Computed values

Compound & Space group & System & measured & Method & Remark & Result \\
\hline
LaNi₆Cu₆ & Immm, No. 71 & - & - & r2SCAN & - & spectral width of the hyperbolic regime 0.00 eV; average interband contribution to Im(ε) in the 800–2500 nm range 45 \\
BaLa2In2S7 & Pbam & - & - & r2SCAN with spin–orbit coupling & - & intrinsic Seebeck coefficient at 900 K -743 μV/K \\
Y₄Ir₃Pd & P4/mmm, No. 123 & - & - & r2SCAN & - & minimum Y–Ir interatomic distance 2.96 Å; minimum Y–Pd interatomic distance 2.99 Å \\
Bi₃InSn₂Se₈ & C2/m, No. 12 & selenium monovacancy (V_Se), 4i site at (0.12, 0, 0.46), under the growth conditions most favorable for the defect & - & r2SCAN+rVV10 with HSE06 band edges & further charges may be stable & defect formation energy at mid-gap 0.71 eV \\
KLiRhF₆ & P312, No. 149 & - & - & r2SCAN & - & Curie–Weiss θ 0.29 K \\
Bi2CoTe5 & P-1 & - & - & r2SCAN+rVV10 & - & formation energy per atom -0.19 eV per atom \\
HfZrO₄ & Pc, No. 7 & yttrium–tungsten defect pair (Y_Zr–W_Hf), compositionally ordered alloy & - & HSE06 & - & (2-/3-) charge transition level above the VBM 5.05 eV; (2-/3-) charge transition level below the CBM 0.53 eV \\
Tl₂PdBrCl₃ & Amm2, No. 38 & - & - & HSE06 & - & theoretical smallest direct gap 2.49 eV; theoretical E_gap with SO coupling 1.71 eV; theoretical smallest direct gap including spin–orbit coupling (SOC) 2.45 eV \\
Ta₂WCN₂ & Pm, No. 6 & - & - & r2SCAN+SOC & - & density of states within about 0.2 eV of the Fermi energy 0.131 states/eV per atom \\
monoclinic V₂O₃ & - & - & V2O3 (α-Al2O3 type (trigonal), R-3c): bulk modulus = 165.79 GPa (single crystal, 273 K, isothermal, Hill average, ultrasonic pulse) & r2SCAN+U & - & rate of change of the band gap with pressure -11.9 meV/GPa; theoretical change in band gap per unit volumetric strain 2.55 eV; theoretical logarithmic volume derivative of the minimum direct bandgap 1.88 eV; logarithmic derivative of the magnetic moment with respect to volume 0.42; bulk modulus 215 GPa \\
La₂AgGa₃ & Fmmm, No. 69 & - & - & r2SCAN & - & La 5d partial density of states at the Fermi level per eV per La atom 1.06; La 4f partial density of states at the Fermi level per eV per La atom 0.088; Ag 4d partial density of states at the Fermi level per eV per Ag atom 0.076; Ga 4s partial density of states at the Fermi level per eV per Ga atom 0.009; Ga 4p partial density of states at the Fermi level per eV per Ga atom 0.50 \\
Ba2Cu(AsO4)2 & C2/m & at 600 K & - & r2SCAN & - & median mean free path Λ of thermal energy carriers 5.7 nm; v_median of heat-carrying phonons 2.2 km s⁻¹; median phonon scattering time for heat-carrying modes 2.4 ps \\
Zr₄CoSn & P4/mcc, No. 124 & - & - & r2SCAN & - & logarithmic derivative of the magnetic moment with respect to volume 21.0; bulk modulus 110 GPa \\
Sr₂Pd₃PtSb₄ & P-4m2, No. 115 & - & - & r2SCAN & - & colour parameter L* 74; colour parameter a* 9; CIE 1976 b* coordinate 18; chroma (C*_ab) 20 \\
Cu₂AgSn & Fm-3m, No. 225 & - & - & r2SCAN & - & n(Sn 5p) per atom summed over filled states 3.5; centre of gravity of the occupied Sn 5p states with respect to the Fermi energy -3.90 eV \\
Rb₂LiFeCl₆ & Fm-3m, No. 225 & - & - & r2SCAN+U & - & hull distance 0.0 meV atom⁻¹; crystallographic density D_x 3.01 g/cm^3 \\
Fe₃Rh₂ & I4/mmm, No. 139 & start: r²SCAN & - & G0W0 from r2SCAN & - & hot-electron lifetime at 2 eV (G0W0) 2.7 fs; electron λ_inel (2 eV, G₀W₀) 0.8 nm; G0W0 quasiparticle lifetime of holes 2 eV below the Fermi level 8.1 fs; hole λ_inel (2 eV, G₀W₀) 2.0 nm; electron λ_inel (5 eV, G₀W₀) 1.2 nm; ratio of majority-spin to minority-spin electron inelastic mean free paths at 2 eV (G0W0) 37.3 \\
rhombohedral KNdS₂(0001)/rhombohedral BiI₃(0001) & - & - & - & r2SCAN+rVV10 & - & work of separation 0.20 J/m²; minimum atom–atom distance between film and substrate 3.60 Å \\
BiScO₃ & R3c, No. 161 & - & - & PBEsol & - & formation energy per atom -2.46 eV per atom \\
rock-salt ZrN & Fm-3m & +3% uniaxial strain along [111] & unstrained ZrN (Fm-3m): volume = 11.99 Å³/atom (diffraction) & r2SCAN & - & cell volume per atom 12.2 A^3/atom \\
Cr2O3 & R-3c & - & ordered moment = 2.48 μB (for Cr, spherical neutron polarimetry) & HSEsol & - & Cr spin magnetic moment m_s 2.39 μ_B \\
ZnMnSnO₄ & Imma, No. 74 & - & - & r2SCAN+U & - & net magnetic moment μ 0.00 μB per atom \\
NaBi₂Sb₃O₁₁ & Pn-3, No. 201 & - & - & r2SCAN & - & hull distance 0.0 meV atom⁻¹; energy of cohesion 4.22 eV per atom; crystallographic density D_x 7.55 g/cm^3; formation energy per atom including spin-orbit coupling -1.540 eV per atom \\
LaLuO3 & P2/m & 1 + 1 superlattice & - & MACE-MPA-0 (machine-learned potential) & - & cell volume per atom 14.7 A^3/atom \\
Pd₇SnP₂Te₂ & I4/mmm, No. 139 & - & - & r2SCAN & - & theoretical E_gap with SO coupling 0.00 eV \\
Fe7Ni3 & C2/m & -1% uniaxial strain along [001] & - & HSE06 & - & density of states within about 0.2 eV of the Fermi energy 0.382 states/eV per atom; spin polarization near the Fermi level -44.84 %; largest on-site spin moment 3.110 μ_B \\
NbVSe₅ & C2, No. 5 & - & - & r2SCAN & - & cell volume per atom 23.3 A^3/atom \\
Li₂Cr₂PaO₇ & Cm, No. 8 & - & - & HSE06 & - & theoretical smallest direct gap 1.76 eV; theoretical E_gap with SO coupling 1.64 eV \\
polar orthorhombic ZrO₂ & - & substitutional niobium on the zirconium site (Nb_Zr) & - & HSE06 & - & full width at half maximum of the emission band at 300 K for hole capture at charge 0 0.65 eV \\
Al₀.₇Ti₀.₃O₁.₄₁N₀.₁₆ gate dielectric on 4H-SiC & - & - & - & r2SCAN with hybrid band edges & a learned potential made the glass & ΔE_v (barrier for holes) 2.074 eV \\
(1 0 0) BaPt₂GeBi surface & P2₁/m, No. 11 & film thickness 19.1 Å & - & r2SCAN & - & vacuum work function 3.57 eV \\
PbBeGeO₄ & Cm, No. 8 & - & - & HSE06 & - & theoretical E_gap 5.16 eV \\